Simulation summary

| formula | symmetry | method | result | measured |
|---|---|---|---|---|
| Bi₂Pd₃Mg₂ | R3m, No. 160 | r²SCAN | formation energy from the elements -0.5 eV per atom | - |
| Al₃MnLa₂ | R3̄m, No. 166 | r²SCAN + spin-orbit coupling | magneto-crystalline anisotropy energy density K_MCA -0.23 MJ/m³; magneto-crystalline anisotropy energy E_MCA -0.19 meV per magnetic atom; total spin magnetisation (μ₀M_spin) 0.34 T | - |
| anti-Th3P4-type La₄Sb₃ | - | r²SCAN+rVV10 | lanthanum 5d density of states at the Fermi energy per eV per lanthanum atom 1.58; lanthanum 4f density of states at the Fermi energy per eV per lanthanum atom 0.16; antimony 5s density of states at the Fermi energy per eV per antimony atom 0.010; antimony 5p density of states at the Fermi energy per eV per antimony atom 0.17 | - |
| Tl2MnSnI6 | R3 | HSE | maximum absolute site-projected moment within Mn spheres 4.60 μ_B | - |
| Nb2W3Mo4 | P-3m1 | r²SCAN+DMFT at 600 K with a fixed double counting | percentage of magnetic-ion-derived states at the poorer edge of the DMFT gap Eg, reported as 0 if Eg is zero or set by a wide band 0.00 % | - |
| bixbyite lutetium(III) oxide | - | r²SCAN | average volume per atom 14 Å3/atom | volume = 14.04 Å³/atom (diffraction) |